When a beryllium-for-aluminum substitution (4-fold site) in brownmillerite Al2Ca2O5 (1 in 8) is calculated with PBEsol, the cell parameter a is 14.20 angstrom, the b-axis lattice constant is 5.416 angstrom, the unit-cell parameter c is 5.177 angstrom, the mean dopant–neighbour distance over the 4 closest atoms is 1.692 angstrom and the atomic volume change ΔΩ/Ω0 is -1.532 %.

When Au6Ba2SiGe [P4mm, No. 99] (at 2 GPa) is calculated with r2SCAN, the cell parameter a is 6.455 angstrom, the unit-cell parameter c is 5.412 angstrom, the crystal density is 11.47 g/cm3, the mean nearest-neighbor separation is 2.651 angstrom, the distance from silicon to the closest atom in its first coordination shell is 2.423 angstrom and the d_max from Si to its first coordination shell is 2.491 angstrom.

We ran r2SCAN on 2H-YCuO2 [P63/mmc] (+1.6% uniaxial strain along [0001]) and found that its cell parameter a is 3.513 angstrom, its unit-cell parameter c is 11.51 angstrom, its crystal density is 4.978 g/cm3, its mean nearest-neighbor separation is 1.939 angstrom, its distance from copper to the closest atom in its first coordination shell is 1.823 angstrom and its d_max from Cu to its first coordination shell is 1.823 angstrom. Experiment gives unstrained YCuO2 (P63/mmc) a = 3.522, c = 11.42 Å (powder).

When MoPAs [Cmc21] (-2.25% biaxial strain in the (001) plane) is calculated with r2SCAN, the cell parameter a is 3.131 angstrom, the b-axis lattice constant is 11.25 angstrom, the unit-cell parameter c is 5.238 angstrom, the crystal density is 7.265 g/cm3, the mean nearest-neighbor separation is 2.338 angstrom and the distance from phosphorus to the closest atom in its first coordination shell is 2.284 angstrom.

When NaLiHSiB3O8 [P21/c] is calculated with B3LYP, the cell parameter a is 6.826 angstrom, the b-axis lattice constant is 13.896 angstrom, the unit-cell parameter c is 7.786 angstrom and the β is 124.45 °.

We ran r2SCAN on an antimony-for-silicon substitution (site 5 of 10) in Si5C [Cm, No. 8] (3.33% Sb) and found that its cell parameter a is 11.82 angstrom, its b-axis lattice constant is 3.654 angstrom, its unit-cell parameter c is 10.23 angstrom, its mean dopant–neighbour distance over the 3 closest atoms is 2.370 angstrom and its atomic volume change ΔΩ/Ω0 is 2.369 %.

When rhombohedral BiFeO3 [R3c] is calculated with LDA, the cell parameter a is 5.482 angstrom and the unit-cell parameter c is 13.350 angstrom. Experiment gives BiFeO3 (R3c) a = 3.965 Å (rhombohedrally distorted perovskite, 300 K).

We ran HSE06 on K2Sn3Te5 (potassium tin telluride) [C2/m, No. 12] and found that its cell parameter a is 16.82 angstrom, its b-axis lattice constant is 4.504 angstrom, its unit-cell parameter c is 11.94 angstrom, its crystal density is 4.686 g/cm3, its mean nearest-neighbor separation is 3.047 angstrom and its conventional unit cell angle β is 122.8 °.

When BaV2O6·H2O [P212121, No. 19] is calculated with r2SCAN, the cell parameter a is 7.389 angstrom, the b-axis lattice constant is 9.000 angstrom and the unit-cell parameter c is 9.784 angstrom.

We ran HSEsol on Tl2O (thallium oxide) [R-3m, No. 166] and found that its cell parameter a is 3.476 angstrom and its unit-cell parameter c is 38.524 angstrom. Experiment gives Tl2O (R-3m) a = 3.516, c = 37.67 Å (trigonal).

We ran r2SCAN on In2Zr2Se3S3 [Pm] (+3% biaxial strain in the (001) plane) and found that its cell parameter a is 6.827 angstrom, its b-axis lattice constant is 6.612 angstrom, its unit-cell parameter c is 6.696 angstrom, its crystal density is 4.747 g/cm3, its mean nearest-neighbor separation is 2.673 angstrom and its distance from selenium to the closest atom in its first coordination shell is 2.765 angstrom.

When Bi7O5F11 [C2, No. 5] is calculated with optB86b-vdW, the cell parameter a is 13.519 angstrom, the b-axis lattice constant is 5.546 angstrom, the unit-cell parameter c is 9.219 angstrom and the β is 95.81 °. In experiments on it, a = 13.524, b = 5.529, c = 9.189 Å (293 K, powder X-ray diffraction, on the paper's own axes).